Computed values

Crystal  Symmetry  Case  Theory  Remark  Result  lab value
rhombohedral CrCl3  -  -  r²SCAN+rVV10  the magnetic order is undecided  net magnetization 0.8 μ_B/atom  saturation moment per atom = 0.75 μB (rhombohedral low-temperature phase, in a saturating field, 2 K, magnetization)
CsCl-type CsBr  Pm-3m  at 4 GPa  GW (G0W0 from PBE)  -  calculated band gap Eg 6.5 eV  CsBr (Pm-3m) at ambient pressure: band gap = 7.3 eV
ordered AlAs0.75Sb0.25  #121  -  GFN1-xTB (tight binding)  without LO-TO splitting  highest Γ-point phonon frequency 356 cm^-1  -
Rb3KF4  Pm-3m  -  PET-OMAD-S (machine-learned potential)  -  VRH shear modulus G 15.06 GPa; Hill Young's modulus EH 38.68 GPa; highest zone-center phonon frequency of the computed cell 191.0 cm^-1; energy relative to the composition-weighted average of KF and RbF in their Fm-3m forms 8.681 meV atom⁻¹; ν (Hill average) 0.284; longitudinal acoustic velocity (polycrystalline average) 3.722 km s⁻¹  -
rock-salt PbSe  #225  -  GFN1-xTB (tight binding)  -  mean atomic volume 26 A^3/atom  volume = 28.67 Å³/atom (298 K, diffraction)
NaBiO3  #227  -  r2SCAN  -  calculated density 6.01 g cm⁻³; energy relative to the most stable decomposition products 70 meV atom⁻¹; atomization energy per atom 3.58 eV atom⁻¹  NaBiO3 (R-3): density = 6.5 g/cm³ (given as relative density)
In3PAs2  #119  (100) slab, slab thickness = 8.5 Å  PBEsol+D3(BJ)  doubtful: it includes the strain energy of another functional's geometry  E_surf 0.8 J m-2  -
Cu2ZnAl3  #63  -  r2SCAN  -  calculated density 5.31 g cm⁻³; energy relative to the most stable decomposition products 82 meV atom⁻¹; atomization energy per atom 3.44 eV atom⁻¹; total density of states (TDOS) at EF 0.32 per eV per atom  -
3R-Lu2CCl2  -  -  r²SCAN+rVV10  -  mean atomic volume 20 A^3/atom  -
LiYP2S6  P-31c  -  r²SCAN+D4  -  frequency of the lowest Γ-point optical mode 26 cm^-1; maximum zone-center phonon frequency with LO-TO splitting 609 cm^-1; minimum eigenvalue of the static dielectric tensor 4.54  -
BeRuS2  P3m1  -  r²SCANh  -  calculated Eg (direct) 1.84 eV; calculated density 4.91 g cm⁻³; energy relative to the most stable decomposition products 197 meV atom⁻¹  -
NaZrSb  #129  -  r2SCAN  -  mean atomic volume 28 A^3/atom  -
K2Pt3S4  #69  -  HSE06  -  calculated Eg (direct) 2.45 eV  -
LiScCu2  #225  -  PBE  -  net magnetization 0.0 μ_B/atom  -
RbOs2O6  #227  -  r²SCAN+rVV10  -  net magnetization 0.0 μ_B/atom  -
ordered AlP0.5Sb0.5  #115  at a pressure of 4 GPa  PBEsol  -  softest optical mode frequency at q = 0 (negative if unstable) 75.84 cm^-1; mean κ_lat (T = 300 K) 27.37 W/m·K; κph(300 K) perpendicular to the c axis 30.37 W/m·K; c-axis lattice thermal conductivity at 300 K 21.35 W/m·K; directionally averaged lattice thermal conductivity at 300 K without isotope scattering 27.79 W/m·K  -